Q: What does PBEsol give for GaAlAsBi (space group P3m1)?
A: The lowest ω_opt(Γ) (< 0 if imaginary) is 39.18 cm⁻¹, the mean linear thermal expansivity at 300 K is 4.410 ×10⁻⁶ K⁻¹, the linear thermal expansivity normal to the c-axis at 300 K is 4.076 ×10⁻⁶ K⁻¹, the linear thermal expansivity along c at 300 K is 5.080 ×10⁻⁶ K⁻¹, the thermodynamic Grüneisen parameter γth at 300 K is 0.494 and the isobaric heat capacity at 300 K is 93.48 J/(mol K).

Q: What does r²SCAN give for GaSc2Al3N6 (space group P3m1)?
A: The lowest ω_opt(Γ) (< 0 if imaginary) is 115.6 cm⁻¹, the mean linear thermal expansivity at 300 K is 8.403 ×10⁻⁶ K⁻¹, the thermodynamic Grüneisen parameter γth at 300 K is 1.965, the isobaric heat capacity at 300 K is 218.4 J/(mol K) and the standard entropy at 298.15 K is 177.7 J/(mol K).

Q: What does PBEsol give for CuNiP (space group F4̄3m, cubic)?
A: The lowest ω_opt(Γ) (< 0 if imaginary) is 198.8 cm⁻¹, the mean linear thermal expansivity at 300 K is 11.53 ×10⁻⁶ K⁻¹, the thermodynamic Grüneisen parameter γth at 300 K is 1.940, the isobaric heat capacity at 300 K is 70.29 J/(mol K) and the standard entropy at 298.15 K is 86.01 J/(mol K).

Q: What does PET-OMAD-S (machine-learned potential) give for ScGa₂AlN₄ (space group P2/m, monoclinic)?
A: The lowest ω_opt(Γ) (< 0 if imaginary) is 140.9 cm⁻¹, the mean linear thermal expansivity at 300 K is 10.91 ×10⁻⁶ K⁻¹, the thermodynamic Grüneisen parameter γth at 300 K is 2.159, the isobaric heat capacity at 300 K is 155.76 J/(mol K) and the standard entropy at 298.15 K is 136.48 J/(mol K).

Task: estimate the PBEsol result for ordered LaSb₀.₅As₀.₅ (space group R3̄m, rhombohedral).
Answer: lowest ω_opt(Γ) (< 0 if imaginary) 97.68 cm⁻¹, mean linear thermal expansivity at 300 K 9.806 ×10⁻⁶ K⁻¹, thermodynamic Grüneisen parameter γth at 300 K 1.431, isobaric heat capacity at 300 K 49.44 J/(mol K) and standard entropy at 298.15 K 82.98 J/(mol K)

Q: What does PET-OMAD-S (machine-learned potential) give for half-Heusler LiZnN?
A: The lowest ω_opt(Γ) (< 0 if imaginary) is 342.2 cm⁻¹, the mean linear thermal expansivity at 300 K is 13.89 ×10⁻⁶ K⁻¹, the thermodynamic Grüneisen parameter γth at 300 K is 1.539, the isobaric heat capacity at 300 K is 58.44 J/(mol K) and the standard entropy at 298.15 K is 54.03 J/(mol K).

Q: What does PET-OMAD-S (machine-learned potential) give for Sr₃SSe₂ (space group P3̄m1, trigonal)?
A: The lowest ω_opt(Γ) (< 0 if imaginary) is 78.87 cm⁻¹, the mean linear thermal expansivity at 300 K is 14.23 ×10⁻⁶ K⁻¹, the linear thermal expansivity normal to the c-axis at 300 K is 12.72 ×10⁻⁶ K⁻¹, the linear thermal expansivity along c at 300 K is 17.26 ×10⁻⁶ K⁻¹, the thermodynamic Grüneisen parameter γth at 300 K is 1.459 and the isobaric heat capacity at 300 K is 147.24 J/(mol K).

Task: estimate the PET-OMAD-S (machine-learned potential) result for ordered AlAs₀.₈Sb₀.₂ (space group I4̄m2, tetragonal).
Answer: lowest ω_opt(Γ) (< 0 if imaginary) 58.07 cm⁻¹, mean linear thermal expansivity at 300 K 2.753 ×10⁻⁶ K⁻¹, thermodynamic Grüneisen parameter γth at 300 K 0.335, isobaric heat capacity at 300 K 44.64 J/(mol K) and standard entropy at 298.15 K 60.22 J/(mol K)

Task: estimate the r²SCAN result for MgNb₂B₆ (space group P6/mmm, hexagonal).
Answer: lowest ω_opt(Γ) (< 0 if imaginary) 237.9 cm⁻¹, mean linear thermal expansivity at 300 K 5.716 ×10⁻⁶ K⁻¹, thermodynamic Grüneisen parameter γth at 300 K 1.522, isobaric heat capacity at 300 K 141.12 J/(mol K) and standard entropy at 298.15 K 102.78 J/(mol K)

Task: estimate the r²SCAN result for HfPd₂Cu (space group P4/mmm, tetragonal).
Answer: lowest ω_opt(Γ) (< 0 if imaginary) 103.4 cm⁻¹, mean linear thermal expansivity at 300 K 12.09 ×10⁻⁶ K⁻¹, thermodynamic Grüneisen parameter γth at 300 K 2.395, isobaric heat capacity at 300 K 101.32 J/(mol K) and standard entropy at 298.15 K 158.80 J/(mol K)

Task: estimate the r²SCAN result for TiIrBi (space group F-43m).
Answer: lowest ω_opt(Γ) (< 0 if imaginary) 164.0 cm⁻¹, mean linear thermal expansivity at 300 K 7.428 ×10⁻⁶ K⁻¹, thermodynamic Grüneisen parameter γth at 300 K 1.775, isobaric heat capacity at 300 K 71.73 J/(mol K) and standard entropy at 298.15 K 106.23 J/(mol K)

Q: What does r²SCAN give for ScIn2AlN4 (space group P2/m)?
A: The lowest ω_opt(Γ) (< 0 if imaginary) is 125.4 cm⁻¹, the mean linear thermal expansivity at 300 K is 10.36 ×10⁻⁶ K⁻¹, the thermodynamic Grüneisen parameter γth at 300 K is 2.242, the isobaric heat capacity at 300 K is 160.96 J/(mol K) and the standard entropy at 298.15 K is 153.28 J/(mol K).

Q: What does PBEsol give for CdAs₂O₆ (space group P3̄1m, trigonal)?
A: The lowest ω_opt(Γ) (< 0 if imaginary) is 130.1 cm⁻¹, the mean linear thermal expansivity at 300 K is 7.210 ×10⁻⁶ K⁻¹, the thermodynamic Grüneisen parameter γth at 300 K is 1.087, the isobaric heat capacity at 300 K is 161.10 J/(mol K) and the standard entropy at 298.15 K is 155.43 J/(mol K).

Q: What does r²SCAN give for CdHf₃N₄ (space group Pm3̄m, cubic)?
A: The lowest ω_opt(Γ) (< 0 if imaginary) is 117.2 cm⁻¹, the mean linear thermal expansivity at 300 K is 7.131 ×10⁻⁶ K⁻¹, the thermodynamic Grüneisen parameter γth at 300 K is 1.957, the isobaric heat capacity at 300 K is 163.76 J/(mol K) and the standard entropy at 298.15 K is 184.96 J/(mol K).

Q: What does PBEsol give for K₂TaNbO₆ (space group Cm, monoclinic)?
A: The lowest ω_opt(Γ) (< 0 if imaginary) is 70.05 cm⁻¹, the mean linear thermal expansivity at 300 K is 3.541 ×10⁻⁶ K⁻¹, the thermodynamic Grüneisen parameter γth at 300 K is 0.694, the isobaric heat capacity at 300 K is 201.8 J/(mol K) and the standard entropy at 298.15 K is 214.8 J/(mol K).

Q: What does r²SCAN give for NbW (space group P4/nmm, tetragonal)?
A: The lowest ω_opt(Γ) (< 0 if imaginary) is 132.2 cm⁻¹, the mean linear thermal expansivity at 300 K is 5.472 ×10⁻⁶ K⁻¹, the thermodynamic Grüneisen parameter γth at 300 K is 1.666, the isobaric heat capacity at 300 K is 48.16 J/(mol K) and the standard entropy at 298.15 K is 63.32 J/(mol K).

Task: estimate the r²SCAN result for Zr₂O (space group P3̄m1, trigonal).
Answer: lowest ω_opt(Γ) (< 0 if imaginary) 117.6 cm⁻¹, mean linear thermal expansivity at 300 K 7.695 ×10⁻⁶ K⁻¹, linear thermal expansivity normal to the c-axis at 300 K 6.402 ×10⁻⁶ K⁻¹, linear thermal expansivity along c at 300 K 10.28 ×10⁻⁶ K⁻¹, thermodynamic Grüneisen parameter γth at 300 K 1.714 and isobaric heat capacity at 300 K 68.28 J/(mol K)

Q: What does PET-OMAD-S (machine-learned potential) give for RuAl₂ (space group I4/mmm, tetragonal)?
A: The lowest ω_opt(Γ) (< 0 if imaginary) is 235.4 cm⁻¹, the mean linear thermal expansivity at 300 K is 8.955 ×10⁻⁶ K⁻¹, the linear thermal expansivity normal to the c-axis at 300 K is 6.364 ×10⁻⁶ K⁻¹, the linear thermal expansivity along c at 300 K is 14.14 ×10⁻⁶ K⁻¹, the thermodynamic Grüneisen parameter γth at 300 K is 1.690 and the isobaric heat capacity at 300 K is 65.94 J/(mol K).
Measurements on RuAl2 (orthorhombic TiSi2 type, Fddd) find a heat capacity of 62.01 J/(mol K) (ceramic, 300 K, laser flash).

Q: What does r²SCAN give for Hf₂ZrAlC₄ (space group Pmmm, orthorhombic)?
A: The lowest ω_opt(Γ) (< 0 if imaginary) is 126.0 cm⁻¹, the mean linear thermal expansivity at 300 K is 7.572 ×10⁻⁶ K⁻¹, the thermodynamic Grüneisen parameter γth at 300 K is 1.913, the isobaric heat capacity at 300 K is 157.76 J/(mol K) and the standard entropy at 298.15 K is 156.56 J/(mol K).

Q: What does PET-OMAD-S (machine-learned potential) give for Al5P2As2Sb (space group I-4m2)?
A: The lowest ω_opt(Γ) (< 0 if imaginary) is 61.32 cm⁻¹, the mean linear thermal expansivity at 300 K is 3.213 ×10⁻⁶ K⁻¹, the thermodynamic Grüneisen parameter γth at 300 K is 0.423, the isobaric heat capacity at 300 K is 217.9 J/(mol K) and the standard entropy at 298.15 K is 274.2 J/(mol K).

Task: estimate the PBEsol result for MgAg₂SiS₄ (space group I4̄2m, tetragonal).
Answer: lowest ω_opt(Γ) (< 0 if imaginary) 50.17 cm⁻¹, mean electronic dielectric constant ε∞ 6.101, mean linear thermal expansivity at 300 K 3.352 ×10⁻⁶ K⁻¹, thermodynamic Grüneisen parameter γth at 300 K 0.394, isobaric heat capacity at 300 K 176.72 J/(mol K) and standard entropy at 298.15 K 257.44 J/(mol K)

Task: estimate the r²SCAN result for Sc₃InO (space group Pm3̄m, cubic).
Answer: lowest ω_opt(Γ) (< 0 if imaginary) 152.7 cm⁻¹, mean linear thermal expansivity at 300 K 11.26 ×10⁻⁶ K⁻¹, thermodynamic Grüneisen parameter γth at 300 K 1.651, isobaric heat capacity at 300 K 115.95 J/(mol K) and standard entropy at 298.15 K 138.75 J/(mol K)

Q: What does r²SCAN give for WPt₃ (space group P4/mmm, tetragonal)?
A: The lowest ω_opt(Γ) (< 0 if imaginary) is 72.02 cm⁻¹, the mean linear thermal expansivity at 300 K is 8.075 ×10⁻⁶ K⁻¹, the thermodynamic Grüneisen parameter γth at 300 K is 2.573, the isobaric heat capacity at 300 K is 100.20 J/(mol K) and the standard entropy at 298.15 K is 156.48 J/(mol K).

Task: estimate the r²SCAN result for AuGaS₂ (space group R3̄m, rhombohedral).
Answer: lowest ω_opt(Γ) (< 0 if imaginary) 72.25 cm⁻¹, mean linear thermal expansivity at 300 K 8.203 ×10⁻⁶ K⁻¹, linear thermal expansivity normal to the c-axis at 300 K 9.527 ×10⁻⁶ K⁻¹, linear thermal expansivity along c at 300 K 5.555 ×10⁻⁶ K⁻¹, thermodynamic Grüneisen parameter γth at 300 K 0.967 and isobaric heat capacity at 300 K 90.76 J/(mol K)

Q: What does r²SCAN give for CaIn₂P₂ (space group R3̄m, rhombohedral)?
A: The lowest ω_opt(Γ) (< 0 if imaginary) is 65.69 cm⁻¹, the mean linear thermal expansivity at 300 K is 10.10 ×10⁻⁶ K⁻¹, the linear thermal expansivity normal to the c-axis at 300 K is 9.636 ×10⁻⁶ K⁻¹, the linear thermal expansivity along c at 300 K is 11.03 ×10⁻⁶ K⁻¹, the thermodynamic Grüneisen parameter γth at 300 K is 1.177 and the isobaric heat capacity at 300 K is 117.00 J/(mol K).

Task: estimate the PBEsol result for ZrPdSi (space group F-43m).
Answer: lowest ω_opt(Γ) (< 0 if imaginary) 228.3 cm⁻¹, mean linear thermal expansivity at 300 K 6.951 ×10⁻⁶ K⁻¹, thermodynamic Grüneisen parameter γth at 300 K 1.543, isobaric heat capacity at 300 K 69.06 J/(mol K) and standard entropy at 298.15 K 84.57 J/(mol K)

Task: estimate the PBEsol result for MgYPdCu (space group F4̄3m, cubic).
Answer: lowest ω_opt(Γ) (< 0 if imaginary) 78.66 cm⁻¹, mean linear thermal expansivity at 300 K 16.58 ×10⁻⁶ K⁻¹, thermodynamic Grüneisen parameter γth at 300 K 1.945, isobaric heat capacity at 300 K 100.16 J/(mol K) and standard entropy at 298.15 K 161.84 J/(mol K)

Task: estimate the r²SCAN result for ScRh₃C (space group Pm3̄m, cubic).
Answer: lowest ω_opt(Γ) (< 0 if imaginary) 121.9 cm⁻¹, mean linear thermal expansivity at 300 K 8.178 ×10⁻⁶ K⁻¹, thermodynamic Grüneisen parameter γth at 300 K 2.109, isobaric heat capacity at 300 K 111.40 J/(mol K) and standard entropy at 298.15 K 147.85 J/(mol K)

Task: estimate the PBEsol result for PdSO₄ (space group C2/c, monoclinic).
Answer: lowest ω_opt(Γ) (< 0 if imaginary) 101.0 cm⁻¹, mean linear thermal expansivity at 300 K 4.652 ×10⁻⁶ K⁻¹, thermodynamic Grüneisen parameter γth at 300 K 0.172, isobaric heat capacity at 300 K 98.52 J/(mol K) and standard entropy at 298.15 K 106.26 J/(mol K)

Task: estimate the PBEsol result for BaCaTe2 (space group R-3m).
Answer: lowest ω_opt(Γ) (< 0 if imaginary) 85.16 cm⁻¹, mean linear thermal expansivity at 300 K 15.01 ×10⁻⁶ K⁻¹, thermodynamic Grüneisen parameter γth at 300 K 1.452, isobaric heat capacity at 300 K 99.48 J/(mol K) and standard entropy at 298.15 K 181.36 J/(mol K)

Task: estimate the PET-OMAD-S (machine-learned potential) result for Mo₃Bi (space group Pm3̄n, cubic).
Answer: lowest ω_opt(Γ) (< 0 if imaginary) 74.27 cm⁻¹, mean linear thermal expansivity at 300 K 8.281 ×10⁻⁶ K⁻¹, thermodynamic Grüneisen parameter γth at 300 K 2.265, isobaric heat capacity at 300 K 96.28 J/(mol K) and standard entropy at 298.15 K 135.84 J/(mol K)

Task: estimate the PBEsol result for Sc₂S₂Se (space group Immm, orthorhombic).
Answer: lowest ω_opt(Γ) (< 0 if imaginary) 69.32 cm⁻¹, mean electronic dielectric constant ε∞ 9.292, mean linear thermal expansivity at 300 K 9.928 ×10⁻⁶ K⁻¹, thermodynamic Grüneisen parameter γth at 300 K 0.955, isobaric heat capacity at 300 K 114.85 J/(mol K) and standard entropy at 298.15 K 148.50 J/(mol K)